Computed values

Within r²SCAN, Sc₂VAuN in P4/mmm, tetragonal is found to have a quadrupole coupling size (V) of 12.3 MHz, a highest NQR line (V) of 2.64 MHz, a field gradient Vzz (N) of -1.78 ×10²¹ V/m², a field gradient's asymmetry (N) of 0.09, a quadrupole coupling size (N) of 0.880 MHz and a highest NQR line (N) of 0.679 MHz.

Within PET-OMat-S (machine-learned potential), FeNi₃B₂ in Fmm2, orthorhombic is found to have a bulk modulus of 246 GPa.

LaY₂Ag in P4/mmm, tetragonal was studied in r²SCAN, where its states at the Fermi level equals 1.21 per eV per atom.

Sr₂Rh₁₂As₇ in P6̄, hexagonal was studied in r²SCAN, where its states at the Fermi level equals 0.60 per eV per atom.

Within r²SCAN+rVV10, MnPS3 in R-3 is found to have an electron mass (in the ab plane) of 0.84 m_e.

Within HSE, Cs₃AcNp₂Te₆ in C2/m, monoclinic is found to have a calculated band gap of 1.59 eV.

Within r²SCAN, MoPdAu in I4mm, tetragonal is found to have an interband ε2 (3 eV) of 16 and an interband ε2 (5 eV) of 8.5.

Zr₃AlN in Cmcm, orthorhombic was studied in r²SCAN, where its phonon energy below which half of the resistivity at 77 K lies equals 18 meV.

LaNdMn₂As₂Te₂ in Pmm2, orthorhombic was studied in r²SCAN+rVV10, where its bulk modulus equals 60 GPa.

La₃AgO in Cmcm, orthorhombic was studied in r²SCAN+rVV10 (remark: metallic, and in good metals electrons carry most of the heat), where its bulk over shear modulus equals 3.07, its longitudinal sound speed equals 3.47 km/s, its transverse sound speed equals 1.65 km/s, its mean sound speed equals 1.86 km/s, its Debye temperature equals 189 K and its minimum lattice thermal conductivity equals 0.44 W/(m K).

W₂TiS₆ in P6̄m2, hexagonal was studied in r²SCAN+rVV10, where its volume equals 19.0 Å³ per atom.

Within r²SCAN, Ag₂ScGaSe₄ in I4̄, tetragonal (remark: without LO-TO splitting) is found to have a highest zone-center phonon of 277 cm⁻¹.

Within r²SCAN, ZrMn₆GaSn₅ in P6̄m2, hexagonal is found to have an electrons per atom (filled shells, Zr 4d) of 3.2, a band centre from the Fermi level (filled shells, Zr 4d) of -1.86 eV, an electrons per atom (filled shells, Mn 3d) of 5.7, a band centre from the Fermi level (filled shells, Mn 3d) of -2.73 eV, an electrons per atom (filled shells, Ga 4s) of 1.3 and a band centre from the Fermi level (filled shells, Ga 4s) of -6.75 eV.

Mg₂Pd₈Sn in C2/m, monoclinic was studied in r²SCAN, where its resistivity times mean free path along worst axis equals 21.7 ×10⁻¹⁶ Ω m².

Within r²SCAN+rVV10 and r²SCAN, Al₂SbAs in P4̄m2, tetragonal (remark: signs depend on the cell's orientation) is found to have a piezoelectric strain coefficient (d15) of -1.8 pC/N and a piezoelectric strain coefficient (d31) of -0.8 pC/N.

NaCl-type thallium(I) bromide was studied in r²SCAN+rVV10, where its electron effective mass equals 0.33 electron masses. As measured, TlBr (CsCl structure, Pm-3m) has an electron mass of 0.525 m_e (polaron mass, R point).

Within GGA-PBEsol, NaAgF₂ in R3̄m, rhombohedral is found to have a shear modulus (Hill average) of 8.30 GPa, a Young's modulus (Hill average) of 23.27 GPa, an elastic constant C11 of 41.74 GPa, an elastic constant C12 of 21.86 GPa and an elastic constant C13 of 33.93 GPa.

C₁₇H₁₆O₄ in P1, triclinic was studied in r²SCAN+rVV10, where its nearest neighbours (C–H) equals 1.08 Å, its nearest neighbours (C–O) equals 1.36 Å and its nearest neighbours (C–C) equals 1.38 Å.

CdHg2Zn3Te6 in P3m1 was studied in HSE, where its calculated band gap equals 0.82 eV.

Within optB88-vdW, HfPtS₃Se in Cm, monoclinic is found to have a calculated smallest direct gap of 0.523 eV.

Within r²SCAN+rVV10, Fm-3m Pt(100) on Pnma GeSe(100) is found to have a shortest distance across of 2.35 Å and an interface dipole of 1.56 eV.

vacancy-ordered double perovskite cesium tellurium bromide (using the r2SCAN-rVV10 relaxed structure) was studied in PBE0, where its calculated band gap equals 3.15 eV. In the lab, it shows an optical gap of 1.9 eV (powder, absorption edge).

Within r²SCAN, a (112̄0) slab of Ba₂PtGa in R3m, rhombohedral (film 6.7 angstroms in thickness) is found to have a mean distance to the nearest neighbour of 2.859 Å, a distance between the film's outermost nuclei of 4.816 Å and a shortest distance between two atoms of 2.455 Å.

A neutral In vacancy in Zr7RhInAl in P4/mmm (In-rich) was studied in r²SCAN, where its formation energy equals 3.83 eV.